Task: estimate the r²SCAN result for BaYAgO$_3$ (P2$_1$/m, No. 11).
Answer: C$_V$ at 50 K 39.0 J/(mol K), C$_V$ at 100 K 72.0 J/(mol K), C$_V$ at 200 K 112.2 J/(mol K), C$_V$ at 298 K 129.0 J/(mol K), C$_V$ at 600 K 144.0 J/(mol K) and C$_V$ at 1000 K 147.6 J/(mol K)

Q: What does r²SCAN give for Sc3Ru2PdIn3 (P-62m)?
A: The ΔE$_{hull}$ is 72 meV per atom, the E$_{coh}$ per atom is 4.54 eV per atom, the total DOS at the Fermi energy is 0.84 per eV per atom, the bare Sommerfeld coefficient is 17.73 mJ/(mol K²) and the theoretical density is 7.69 g/cc.

Task: estimate the r²SCAN result for BaMg9Au2 (I41/amd).
Answer: ΔE$_{hull}$ 0.0 meV per atom, E$_{coh}$ per atom 2.35 eV per atom, total DOS at the Fermi energy 0.48 per eV per atom, bare Sommerfeld coefficient 13.6 mJ/(mol K²), theoretical density 4.46 g/cc and formation energy with SOC -0.332 eV per atom

Task: estimate the first-order quasi-harmonic phonons in HSE06 (with r²SCAN's k-mesh correction) result for ZnInAlO$_4$ (Cmcm, No. 63).
Answer: K$_R$ (300 K, HSE06) 165.2 GPa, α$_L$ (directional avg., 300 K, HSE06) 4.9 10⁻⁶/K, HSE06 Grüneisen parameter γ at 300 K 0.92, HSE06 isobaric heat capacity at 300 K 130.2 J/(mol K), thermal pressure coefficient γ$_V$ at 300 K calculated with HSE06 2.45 MPa/K and mean atomic volume at 300 K from the HSE06 hybrid functional with lattice vibrations included 11.62 Å3/atom

Q: What does r²SCAN give for LiGdHgPb (F-43m)?
A: The ΔE$_{hull}$ is 13 meV per atom, the E$_{coh}$ per atom is 2.73 eV per atom, the total DOS at the Fermi energy is 0.17 per eV per atom, the bare Sommerfeld coefficient is 1.60 mJ/(mol K²), the theoretical density is 9.70 g/cc and the formation energy with SOC is -0.550 eV per atom.

Task: estimate the r²SCAN+rVV10 result for Cs$_2$HgBr (Cmcm, No. 63).
Answer: ΔE$_{hull}$ 53 meV per atom, E$_{coh}$ per atom 2.04 eV per atom, total DOS at the Fermi energy 0.49 per eV per atom, bare Sommerfeld coefficient 4.64 mJ/(mol K²), theoretical density 4.72 g/cc and formation energy with SOC -1.109 eV per atom

Task: estimate the PET-MAD, harmonic, on a structure that the potential relaxed and DFT didn't result for MgMoO (P4/nmm).
Answer: upper-to-lower edge frequency ratio of the lowest phonon band gap (machine-learning potential, 1 if no gap) 1, zero-point vibrational energy (ZPVE) from a machine-learning interatomic potential 56.6 meV per atom and vibrational entropy at 298 K from a machine-learning potential 61.5 J/(mol K)

Task: estimate the r²SCAN result for tetragonal pentatantalum trisilicide (Ta5Si3).
Answer: vibrational contribution to the entropy at 50 K 16.0 J/(mol K), vibrational contribution to the entropy at 100 K 65.6 J/(mol K), vibrational contribution to the entropy at 200 K 155.2 J/(mol K), vibrational contribution to the entropy at 298 K 221.6 J/(mol K), vibrational contribution to the entropy at 600 K 352.0 J/(mol K) and vibrational contribution to the entropy at 1000 K 452.0 J/(mol K)
When Ta5Si3 (I4/mcm) is measured, the standard entropy is 280.9 J/(mol K) (298 K).

Q: What does r²SCAN+DMFT at 600 K with a fixed double counting give for Fe$_3$CuAl$_4$ (I4/mmm, No. 139) (double counting: fixed, bands: r2scan, kelvin: 600)?
A: The percentage of magnetic-ion-derived states at the poorer edge of the DMFT gap E$_g$, reported as 0 if E$_g$ is zero or set by a wide band is 0.00 % and the electronic heat capacity coefficient by DMFT is 20.8 mJ/(mol K²).

Task: estimate the PBEsol+DMFT result for V$_2$TiWS$_8$ (Pmm2, No. 25).
Answer: electronic specific-heat coefficient γ 36.25 mJ/(mol K²)

Task: estimate the r²SCAN result for Fe$_3$Co (C2/m, No. 12).
Answer: ΔE$_{hull}$ 29 meV per atom, E$_{coh}$ per atom 4.78 eV per atom, total DOS at the Fermi energy 0.34 per eV per atom, bare Sommerfeld coefficient 3.24 mJ/(mol K²) and theoretical density 8.20 g/cc

Q: What does r²SCAN give for Cu$_6$Al$_5$ (Cmmm, No. 65)?
A: The ΔE$_{hull}$ is 86 meV per atom, the E$_{coh}$ per atom is 3.91 eV per atom, the total DOS at the Fermi energy is 0.20 per eV per atom, the bare Sommerfeld coefficient is 5.2 mJ/(mol K²) and the theoretical density is 5.81 g/cc.

Task: estimate the GGA-PBEsol result for Hf3ZrO8 (P2/m).
Answer: lowest ω$_{opt}$(Γ) (< 0 if imaginary) 79.47 1/cm, orientationally averaged electronic relative permittivity ε$_r$,∞ 4.829, mean coefficient of linear thermal expansion at T = 300 K 2.259 10⁻⁶/K, mean Gruneisen parameter ⟨γ⟩ (300 K) 0.579, isobaric heat capacity C$_p$ at T = 300 K 232.1 J/(mol K) and 298.15 K entropy 247.9 J/(mol K)

Task: estimate the r²SCAN result for Mg5Rh6Zn (Immm).
Answer: ΔE$_{hull}$ 0.0 meV per atom, E$_{coh}$ per atom 4.02 eV per atom, total DOS at the Fermi energy 0.48 per eV per atom, bare Sommerfeld coefficient 13.7 mJ/(mol K²) and theoretical density 7.69 g/cc

Task: estimate the r²SCAN result for Mg$_3$Ga$_{12}$Sn (P4/mmm, No. 123).
Answer: ΔE$_{hull}$ 116 meV per atom, E$_{coh}$ per atom 2.63 eV per atom, total DOS at the Fermi energy 0.35 per eV per atom, bare Sommerfeld coefficient 13.1 mJ/(mol K²), theoretical density 5.76 g/cc and formation energy with SOC 0.027 eV per atom

Q: What does PET-OMAD-S (machine-learned potential) give for alpha-magnesium sulfate (MgSO4) (P = 2.5 GPa)?
A: The lowest ω$_{opt}$(Γ) (< 0 if imaginary) is 150.4 1/cm, the mean coefficient of linear thermal expansion at T = 300 K is 11.18 10⁻⁶/K, the mean Gruneisen parameter ⟨γ⟩ (300 K) is 1.037, the isobaric heat capacity C$_p$ at T = 300 K is 96.30 J/(mol K) and the 298.15 K entropy is 86.70 J/(mol K).
In experiments on MgSO4 (Cmcm) at ambient pressure, the linear thermal expansion coefficient is 12.5 10⁻⁶/K (300 K, neutron powder diffraction). In experiments on MgSO4 (orthorhombic) at ambient pressure, the standard entropy is 91.6 J/(mol K) (298 K). In experiments on MgSO4 (phase not stated) at ambient pressure, the heat capacity is 96.5 J/(mol K) (298 K).